Q: What does r²SCAN+rVV10 give for Cd3ZnS4 [I-42m]?
A: The bulk modulus is 67 GPa.

Q: What does r²SCAN give for Li8PtO6 [R-3]?
A: The bulk modulus is 108 GPa.

Q: What does r²SCAN give for TbFeSi [P4/nmm, #129]?
A: The bulk modulus is 93 GPa.

Task: estimate the r²SCAN result for Sc6SiAs2Se3 [C2/m, #12].
Answer: bulk modulus 86 GPa

Task: estimate the CHGNet 0.3.0 (machine-learned potential) result for BaHfSb2O8 [P-3m1, #164].
Answer: bulk modulus 49 GPa

Task: estimate the r²SCAN result for MnCoNiAl [Pmmm, #47].
Answer: bulk modulus 177 GPa

Task: estimate the r²SCAN result for LaPd4Cu [Cmmm].
Answer: bulk modulus 134 GPa

Task: estimate the r²SCAN result for La4MgCo [F-43m].
Answer: bulk modulus 40 GPa

Q: What does GGA-PBEsol give for Ba9SnO10 [P21]?
A: The bulk modulus is 61 GPa.

Task: estimate the r²SCAN result for BaCr10S16 [P-1, #2].
Answer: bulk modulus 61 GPa

Q: What does r²SCAN give for Pd8Ga2Se [C2/m, #12]?
A: The bulk modulus is 149 GPa.

Q: What does r²SCAN+rVV10 give for KSc(C2O4)2·2H2O [P6_222, #180]?
A: The bulk modulus is 46 GPa.

Q: What does r²SCAN give for Th8Au9In7 [F-43m, #216]?
A: The bulk modulus is 97 GPa.

Q: What does r²SCAN give for RuRh2IrGa4 [R-3m, #166]?
A: The bulk modulus is 226 GPa.

Task: estimate the r²SCAN result for CaPd2PtB [P4mm].
Answer: bulk modulus 143 GPa

Task: estimate the r²SCAN result for Sc3MgN [Pm, #6].
Answer: bulk modulus 75 GPa

Task: estimate the r²SCAN+rVV10 result for ScSbS4 [P-1].
Answer: bulk modulus 23 GPa

Q: What does r²SCAN give for YMgIr2Ga2 [P-3m1]?
A: The bulk modulus is 121 GPa.

Q: What does GGA-PBEsol give for Co2BeSi [Fm-3m, #225]?
A: The bulk modulus is 247 GPa.

Task: estimate the r²SCAN+D4 result for Ac2Ga2Te [R-3m, #166].
Answer: bulk modulus 59 GPa

Q: What does r²SCAN give for CaSc2Pt3 [P4/mmm, #123]?
A: The bulk modulus is 111 GPa.

Q: What does r²SCAN give for LaZn2GaAl [Imm2, #44]?
A: The bulk modulus is 80 GPa.

Q: What does r²SCAN+rVV10 give for Y2Ag2Te3S [Cm, #8]?
A: The bulk modulus is 53 GPa.

Q: What does r²SCAN give for YbNi2B2C [I4/mmm, #139]?
A: The bulk modulus is 185 GPa.

Task: estimate the r²SCAN+rVV10 result for CsIn2Sb2 [Immm, #71].
Answer: bulk modulus 21 GPa

Task: estimate the r²SCAN result for Ti2MnFePt2Al2 [P-4m2, #115].
Answer: bulk modulus 197 GPa

Task: estimate the r²SCAN+rVV10 result for C11H19NO4 [P1, #1].
Answer: bulk modulus 13 GPa

Q: What does r²SCAN give for Y6RhP2S3 [C2/m, #12]?
A: The bulk modulus is 88 GPa.

Q: What does r²SCAN give for BaMoO4 [P2_1/m, #11]?
A: The bulk modulus is 36 GPa.
In the lab, BaMoO4 (scheelite, I41/a) shows a bulk modulus of 56 GPa (high-pressure synchrotron powder X-ray diffraction).

Task: estimate the r²SCAN result for Cs6Pd3C4 [R-3, #148].
Answer: bulk modulus 28 GPa

Task: estimate the r²SCAN result for YMn4B4 [P2/c, #13].
Answer: bulk modulus 158 GPa

Task: estimate the MACE-MPA-0 (machine-learned potential) result for BeAg2PbO4 [I-4].
Answer: bulk modulus 84 GPa